Crystal, Space group, Case, Method, Remark, E_f [eV per atom], expt.
Hf₂ClF₇, Pm, -, rev-vdW-DF2, -, -3.56, -
MgMnO₃, R3c, -, DFT (r2SCAN), -, -2.40, -
Rh₂Pt, Pnma, -, DFT (r2SCAN), -, -0.02, -
Li3NiGa2, P3m1, -, DFT (r2SCAN), -, -0.29, -
Na₂Bi₂MnTe₅, P2/m, -, DFT (r2SCAN), -, -0.54, -
Zr₆RhPb₂, P6̄2m, -, DFT (r2SCAN), -, -0.43, -
CeCo₉Si₄, I4/mcm, -, DFT (PBEsol), -, -0.54, -
TlBa₃InO₅Cl₂, I4mm, -, DFT (r2SCAN), -, -2.29, -
YRe₂AlC, Cmcm, -, DFT (r2SCAN), -, -0.36, -
ordered In₀.₈Al₀.₂P₀.₆Sb₀.₂As₀.₂, Pm, -, PBE+D3, doubtful: it includes the strain energy of another functional's geometry, -0.20, -
NaNbSi₂O₇·3H₂O, Cc, -, DFT (r2SCAN), -, -2.03, -
Na5Fe4(O2)(PO4)5, C2, -, r²SCAN+U, -, -2.18, -
YPdIn₂, Cmcm, -, DFT (r2SCAN), -, -0.76, -
K₂MgPd₂, P4/nmm, -, DFT (PBEsol), -, -0.18, -
NaSbSe2, C2/c, -, r²SCAN+rVV10, -, -0.75, -
CsMn2AsS, P4/mmm, -, r²SCAN+rVV10, -, -0.97, -
Li3CoMnO5, C2/m, -, r²SCAN+U, -, -1.98, -
Pd₃Pb, Pm3̄m, -, DFT (r2SCAN), -, -0.32, formation enthalpy = -118.4 kJ/mol (high-temperature direct synthesis calorimetry)
ScMoO₃, R32, -, r²SCAN+U, -, -2.92, -
Sr₂Mn₂O₅, Amm2, -, r²SCAN+U, -, -2.51, -
ordered K₀.₅Na₀.₅N₃, P4/nbm, -, DFT (r2SCAN), -, -0.14, -
TaO(AsO₄), Pca2₁, -, DFT (r2SCAN), -, -2.23, -
YMg₃Au₄, Im3̄m, -, DFT (PBE), -, -0.62, -
LaPd₂GaSb, P4/nmm, 1 + 1 superlattice, DFT (r2SCAN), doubtful: it includes the strain energy of another functional's geometry, -0.98, -
VNi4Si, Pmn21, -, DFT (r2SCAN), -, -0.34, -
Fr₂PoI₄Br₂, I4/mmm, -, r²SCAN+rVV10, -, -1.09, -
NaPbTiRuO₆, F4̄3m, -, r²SCAN+rVV10, -, -1.99, -
Ca5Ti3F16, R-3m, -, DFT (r2SCAN), -, -3.85, -
SnI2, C2/m, -, optB86b-vdW, -, -0.49, formation enthalpy = -143 kJ/mol (298 K)
HfZr2CN2, P3m1, -, DFT (PBEsol), -, -1.67, -
Sc₃IrGa₃Si₂, P6̄2m, -, DFT (r2SCAN), -, -0.83, -
K₂AgNbO₄, Amm2, -, DFT (r2SCAN), -, -2.06, -